## Rb2ReI2Cl4 in C2/m
r2SCAN+rVV10 results
zz component of the Rb electric-field-gradient tensor in its principal axis system: 1.12 ×10²¹ V/m²
asymmetry parameter of the electric field gradient at Rb: 0.29
unsigned quadrupole coupling constant (QCC) of Rb: 3.60 MHz
highest Rb NQR frequency: 1.83 MHz
zz component of the Re electric-field-gradient tensor in its principal axis system: 11.6 ×10²¹ V/m²
asymmetry parameter of the electric field gradient at Re: 0.01

## hexagonal LaAu2Ga in P63/mmc
DFT-r2SCAN results
unscreened Drude plasma frequency ħω_p: 4.83 eV
lowest bare plasma energy over all polarisations: 3.48 eV
first (lowest) plasmon energy: 12.45 eV
−ε1/ε2 at 633 nm: 0.24
solar-weighted absorptance of an optically thick sample: 39 %
visible light transmission (VLT) through a 10 nm film: 40 %

## BiGeSbO6 in P-31c
DFT-r2SCAN results
rms vibrational amplitude of bismuth in the c direction at 298 K: 0.073 Å
u_rms,⊥c(Bi, 298 K): 0.078 Å
rms vibrational amplitude of germanium in the c direction at 298 K: 0.071 Å
u_rms,⊥c(Ge, 298 K): 0.057 Å
rms vibrational amplitude of antimony in the c direction at 298 K: 0.068 Å
u_rms,⊥c(Sb, 298 K): 0.054 Å

## monoclinic CsTlHgTe2 in P2/c
r2SCAN+rVV10 results
zz component of the Te electric-field-gradient tensor in its principal axis system: 46.4 ×10²¹ V/m²
asymmetry parameter of the electric field gradient at Te: 0.34

## monoclinic ScPdZn11 in C2/m
DFT-r2SCAN results
3d orbital population per Sc atom (occupied states): 2.3
occupied Sc 3d band centre relative to EF: -1.51 eV
4d orbital population per Pd atom (occupied states): 9.6
occupied Pd 4d band centre relative to EF: -3.68 eV
3d orbital population per Zn atom (occupied states): 10
occupied Zn 3d band centre relative to EF: -7.71 eV

## PtGa2 in I4/mcm
DFT-r2SCAN results
average volume per atom: 16.4 Å³ per atom
experiment: PtGa2 (Fm-3m): volume = 17.21 Å³/atom (diffraction)

## tetragonal ZnCrN2 in I-42d
DFT-r2SCAN results
solar-weighted absorptance of an optically thick sample: 64 %
visible light transmission (VLT) through a 10 nm film: 49 %
bandwidth of hyperbolic dispersion: 0.00 eV
average interband contribution to Im(ε) in the 800–2500 nm range: 9.8

## tetragonal InGaP2(100) [zincblende (110)] covered by hexagonal niobium diselenide (0001)
r2SCAN+rVV10 with HSE06 band edges results
remark: this method failed a lab check: a barrier's change between two metals on one substrate
Schottky barrier height for electrons: 1.27 eV
Schottky barrier height for holes: 0.51 eV

## LiCoBr3 in Ama2
DFT-HSE06 results
computed VBM–CBM gap: 3.91 eV

## zinc-blende MgSe
DFT-r2SCAN results
lattice dilation term of the bandgap temperature coefficient at 300 K: -0.08 meV/K
implicit (lattice dilation) part of the zero-point bandgap correction: -26 meV
ΔEg(300 K) from thermal expansion (incl. zero-point): -34 meV

## beta-MoB in Cmcm, (001) surface, ending in MoB over MoB
DFT-r2SCAN results
mean tensile surface stress (τ11 + τ22)/2: 3.6 N/m

## monoclinic AgCdGaTe3(010) in Cm, top layer AgCdGaTe3, then AgCdGaTe3
r2SCAN+rVV10 results
computed electronic band gap of the surface: 0.30 eV

## 1T-HfSe2 in P-3m1, -1% uniaxial strain along [0001]
PET-OMat-S+D3(BJ) (machine-learned potential) results
average volume per atom: 24.1 Å³ per atom

## rhombohedral Mn3Co2 in R-3m
DFT-r2SCAN results
total magnetic moment per atom: 0.00 μ_B/atom

## orthorhombic Cs2MnVSe4 in Fddd
r2SCAN+rVV10 results
zz component of the Cs electric-field-gradient tensor in its principal axis system: 1.71 ×10²¹ V/m²
asymmetry parameter of the electric field gradient at Cs: 0.89
unsigned quadrupole coupling constant (QCC) of Cs: 0.142 MHz
highest Cs NQR frequency: 0.028 MHz
zz component of the Mn electric-field-gradient tensor in its principal axis system: -3.33 ×10²¹ V/m²
asymmetry parameter of the electric field gradient at Mn: 0.05

## triclinic Ba3SrSb2O9 in P-1, F substitutional on O, Wyckoff position 2i (0.42, 0.26, 0.57), at the chemical potential limit that most favours the defect
r2SCAN with HSE06 band edges results
defect formation enthalpy with the Fermi energy at midgap: 0.52 eV

## monoclinic BaMg3TiN4 in Cm
DFT-r2SCAN results
first-neighbor distance r(Ti–N): 1.88 Å
first-neighbor distance r(Mg–N): 2.04 Å
first-neighbor distance r(Ba–N): 2.84 Å

## I41/amd YSi2(103) on Pnma Sn2S3(001)
r2SCAN+rVV10 results
remark: this method failed a lab check: work of separation
interfacial work of separation: 0.70 J m⁻²

## triclinic K2Au2SnS4 in P-1
B3LYP results
formation enthalpy: -0.87 eV/atom

## hexagonal Ce3CuGeS7 in P63
DFT-r2SCAN results
formation enthalpy: -1.73 eV/atom

## cubic Zn4Sn5Sb6Te in F-43m
r2SCAN+rVV10 results
mass density: 5.71 g/cc
energy relative to competing phases: 7 meV/atom
cohesive energy: 2.83 eV/atom

## tetragonal V2WFe in P4/mmm
DFT-r2SCAN results
mass density: 10.4 g/cc

## tetragonal Fr2KCmF6 in I4/m
DFT-r2SCAN results
M_tot: 7 μB per formula unit
magnetisation μ0M: 0.36 T

## Sr2In3Ge in Cm
DFT-r2SCAN results
modulus of rigidity (G): 20.7 GPa
elastic modulus: 53.0 GPa
Poisson coefficient: 0.28
mass density: 5.74 g/cc
bulk modulus under hydrostatic loading: 40.0 GPa
universal elastic anisotropy index: 1.1